Simulation summary

NbCrN (P4/nmm) by r2SCAN meta-GGA => formation energy per atom -0.81 eV/atom
VMo$_{2}$S$_{4}$Te$_{2}$ (P3m1, #156) by DFT-LDA (remark: doubtful: it includes the strain energy of another functional's geometry) => formation energy per atom -0.75 eV/atom
Mn$_{2}$FeSi (F$\bar{4}$3m, #216) by r2SCAN meta-GGA => formation energy per atom -0.22 eV/atom
ZrRu$_{4}$Ga$_{3}$ (R$\bar{3}$m, #166) by r2SCAN meta-GGA => formation energy per atom -0.49 eV/atom
NbRhAl$_{2}$ (P4/mmm, #123) by r2SCAN meta-GGA => formation energy per atom -0.76 eV/atom
NiPt$_{3}$B$_{2}$ (Pm, #6) by r2SCAN meta-GGA => formation energy per atom -0.25 eV/atom
Cs$_{2}$MoOI$_{5}$ (I4mm, #107) by HSE06 hybrid DFT (remark: not the ground state) => formation energy per atom -1.25 eV/atom
Ba$_{4}$Cu (Pm$\bar{3}$m, #221) by SevenNet-0 (machine-learned potential) => formation energy per atom 0.04 eV/atom
ordered AlSe$_{0.5}$S$_{0.5}$ (Cmme, #67), superlattice with a 2 + 2 repeat by DFT (PBEsol) => formation energy per atom -0.66 eV/atom
Zr3PdPt2In3 (P-62m) by r2SCAN meta-GGA => formation energy per atom -0.86 eV/atom
Ca$_{2}$Au$_{3}$ZnSi$_{4}$ (P$\bar{4}$m2, #115) by r2SCAN meta-GGA => formation energy per atom -0.46 eV/atom
Ti11N13 (Fmmm) by r2SCAN meta-GGA => formation energy per atom -1.78 eV/atom
TiWAl (P6$_{3}$/mmc, #194) by MS2 => formation energy per atom -0.18 eV/atom
Sr3Al2O6 (R3c) by r2SCAN meta-GGA => formation energy per atom -3.19 eV/atom [expt.: Sr3Al2O6 (Pa-3): formation enthalpy -3544.7 kJ/mol (298 K)]
alpha-Cd$_{3}$P$_{2}$ (P4$_{2}$/nmc, #137) by DFT (PBE) => formation energy per atom -0.08 eV/atom [expt.: formation enthalpy -100.9 kJ/mol (298 K)]
Mg$_{4}$Ag$_{3}$AuSb$_{4}$ (I$\bar{4}$c2, #120) by r2SCAN meta-GGA => formation energy per atom -0.29 eV/atom
AlGa$_{2}$B$_{2}$P$_{5}$ (Imm2, #44) by DFT (PBEsol) => formation energy per atom -0.29 eV/atom
TiOsSi (Ima2) by r2SCAN meta-GGA => formation energy per atom -0.84 eV/atom
Sc$_{2}$Co (I4/mcm, #140) by BEEF-vdW, with its ensemble's spread => formation energy per atom -0.24 eV/atom [expt.: formation enthalpy -80.2 kJ/mol, or -0.277 eV per atom (by direct synthesis calorimetry)]
Ga$_{2}$SbSe$_{4}$ (P4/nnc, #126) by r2SCAN+rVV10 => formation energy per atom -0.57 eV/atom
ordered Mg$_{0.5}$Cd$_{0.25}$Zn$_{0.25}$Te (I$\bar{4}$2m, #121) by DFT (PBEsol) => formation energy per atom -0.60 eV/atom
Pt$_{6}$In (R$\bar{3}$, #148) by r2SCAN meta-GGA => formation energy per atom -0.08 eV/atom
Sr$_{2}$NiCu (R3m, #160) by MACE-MPA-0 (machine-learned potential) => formation energy per atom -0.10 eV/atom
Y$_{3}$Cu$_{3}$Zn (C2/m, #12) by r2SCAN meta-GGA => formation energy per atom -0.26 eV/atom